Calculated properties

(11-20)-oriented InGaAl2P4 surface [P3m1, no. 156], 9.8 Å film by PBEsol -> theoretical minimum direct energy gap 1.638 eV
sphalerite ZnTe by HSE06 -> theoretical minimum direct energy gap 2.283 eV [measured: band gap = 2.2 eV (cubic, 298 K)]
Sc2AlN3 [I4/mmm, no. 139] by PBEsol -> theoretical minimum direct energy gap 0.295 eV
LiC [Immm, no. 71], at 8 GPa by GW (G0W0@PBEsol) -> theoretical minimum direct energy gap 5.305 eV
SnS2, sheet, +0.75% biaxial strain in its plane by HSE06@PBE -> theoretical minimum direct energy gap 2.709 eV
rock-salt SrS [Fm-3m], at 1 GPa by GW (G0W0@PBE) -> theoretical minimum direct energy gap 4.513 eV [measured: SrS (NaCl structure, Fm-3m) at ambient pressure: smallest direct gap = 4.83 eV (2 K, at X)]
fluorite CdF2 [Fm-3m] by GW (G0W0@PBE) -> theoretical minimum direct energy gap 6.144 eV [measured: smallest direct gap = 8.4 eV]
zincblende InP, at 1.5 GPa by LDA -> theoretical minimum direct energy gap 0.668 eV [measured: InP (cubic, F-43m) at ambient pressure: band gap = 1.34 eV (293 K)]
WO3 [Pm-3m, no. 221], -3% biaxial strain in the (110) plane by GW (G0W0@PBE) -> theoretical minimum direct energy gap 1.892 eV [measured: unstrained WO3 (P21/c): smallest direct gap = 3.5 eV (direct optical gap, photoelectrochemical)]
Na2Te [Fm-3m, no. 225] by PBE0@PBE -> theoretical minimum direct energy gap 3.514 eV
GaAl2P2N [I-4m2, no. 119] by HSE06@PBE -> theoretical minimum direct energy gap 1.205 eV
MgBe2N2 [P-3m1, no. 164], at 3 GPa by HSE06@PBE -> theoretical minimum direct energy gap 6.705 eV
(11-20)-oriented Li2FCl surface [P3m1, no. 156], 14.2 Å film by r2SCAN0+D4 -> theoretical minimum direct energy gap 7.921 eV
Mg3Sb2 [P-3m1, no. 164], at 1 GPa by revPBE (remark: doubtful: the gap is so narrow that the bands may be crossed or inverted) -> theoretical minimum direct energy gap 0.996 eV
GaB7P8 [Pmm2, no. 25] by SCAN -> theoretical minimum direct energy gap 0.805 eV
α-quartz SiO2 [P3121], +2% biaxial strain in the (0001) plane, other dimensions held by HSE06@PBE -> theoretical minimum direct energy gap 7.872 eV [measured: unstrained SiO2 (P42/mnm): optical gap = 8.75 eV (single crystal, 290 K, optical absorption threshold)]
Be2C [Fm-3m, no. 225], -0.8% biaxial strain in the (001) plane by HSE06@PBE -> theoretical minimum direct energy gap 5.068 eV
GeBrI, sheet by HSE06 -> theoretical minimum direct energy gap 3.563 eV
ZnS [P63/mmc] by LDA (VWN) (remark: doubtful: the gap is so narrow that the bands may be crossed or inverted) -> theoretical minimum direct energy gap 1.653 eV [measured: ZnS (cubic, F-43m): band gap = 3.68 eV (298 K)]
half-Heusler LiAlSi, +1% biaxial strain in the (110) plane by HSE06 -> theoretical minimum direct energy gap 2.142 eV
orthorhombic SiS2 [Ibam] by HSE06@PBE -> theoretical minimum direct energy gap 4.130 eV
(001)-oriented Sc2InN3 surface [Immm, no. 71], 19.2 Å film by PBE -> theoretical minimum direct energy gap 0.454 eV
Ga2BP3 [P3m1, no. 156] by GW (G0W0@PBE) -> theoretical minimum direct energy gap 1.650 eV
half-Heusler LiGaSi by HSE06 -> theoretical minimum direct energy gap 1.832 eV